Measured properties

- Th3Si2 (tetragonal, P4/mbm, Z = 2): cell volume V (measured) 256.1 Å³
- ZnNaAs (C38, P4/nmm, Z = 2): cell volume V (measured) 123.6 Å³
- UClN (P4/nmm, Z = 2): cell volume V (measured) 107.8 Å³
- MoF3 (Pm-3m, Z = 1, diffraction): cell volume V (measured) 59.25 Å³
- H7C4NO (Pbca, 104 atoms per cell, 294 K, diffraction): cell volume V (measured) 998.9 Å³
- NiAl2O4 (H1_1 (spinel type), Fd-3m, 56 atoms per cell, diffraction): cell volume V (measured) 523.8 Å³
- B3N3H6 (tetragonal, P41212, Z = 4, 115 K): cell volume V (measured) 479.6 Å³
- Sm (α, R-3m, hexagonal axes, 9 atoms per cell, 293 K): cell volume V (measured) 298.6 Å³
- C6H11O2N (P-1, 40 atoms per cell, 293 K, diffraction): cell volume V (measured) 322.9 Å³
- LaIn3 (Pm-3m, 4 atoms per cell): cell volume V (measured) 106.4 Å³
- C14H10CoN8O2 (C2/m, Z = 2, 293 K, diffraction): cell volume V (measured) 800.4 Å³
- Ta2VC2 (R-3m, hexagonal axes, Z = 3, powder): cell volume V (measured) 175.1 Å³